Computed values

According to DFT (PBEsol), Ca1 N6 in Fddd has an average volume per atom of 13.0 Å³/atom.

According to DFT (PBEsol), Ga1 In1 O8 V2 in C2/m has an average volume per atom of 12.5 Å³/atom.

According to r2SCAN meta-GGA, Ca2 Mg4 Pd1 Pt3 in Amm2 has an average volume per atom of 20.5 Å³/atom.

At the PET-OMat-S (machine-learned potential) level, Zr2SeS in Aem2 shows an average volume per atom of 19.5 Å³/atom.

According to DFT (PBEsol), RhPdCuAl in F-43m (at 12 GPa) has an average volume per atom of 12.4 Å³/atom.

At the DFT (PBEsol) level, PrPd2O4 in I41/a shows an average volume per atom of 12.5 Å³/atom.

At the r2SCAN meta-GGA level, Nb1 Si1 Ti2 in P4/mmm shows an average volume per atom of 15.7 Å³/atom.

At the vdW-DF3-opt1 level, Ta2Mo2S7Te in P3m1 shows an average volume per atom of 19.3 Å³/atom.

At the r2SCAN meta-GGA level, Ag1 Pd2 Zr1 in Pmmn shows an average volume per atom of 16.8 Å³/atom.

According to DFT (PBE), Ag1 K2 S4 V1 in Fddd has an average volume per atom of 27.4 Å³/atom. In experiments on it, the volume is 26.18 Å³/atom (diffraction).

According to r2SCAN+U+rVV10, Br8 Sn2 Tl1 V1 in P1̄ has an average volume per atom of 31.3 Å³/atom.

According to r2SCAN+rVV10, Cl4 I1 Li1 Np1 in C2/m has an average volume per atom of 30.0 Å³/atom.

According to r2SCAN meta-GGA, As2 Sc6 Si1 Te3 in C2/m has an average volume per atom of 23.0 Å³/atom.

According to r2SCAN meta-GGA, Ge1 Ni4 Si3 in P2₁/m has an average volume per atom of 12.2 Å³/atom.

According to DFT (PBEsol), O3 Sn1 Zr1 in P4mm has an average volume per atom of 14.1 Å³/atom.

At the r2SCAN meta-GGA level, In1 Pt3 Sb1 in P6̄m2 shows an average volume per atom of 19.2 Å³/atom.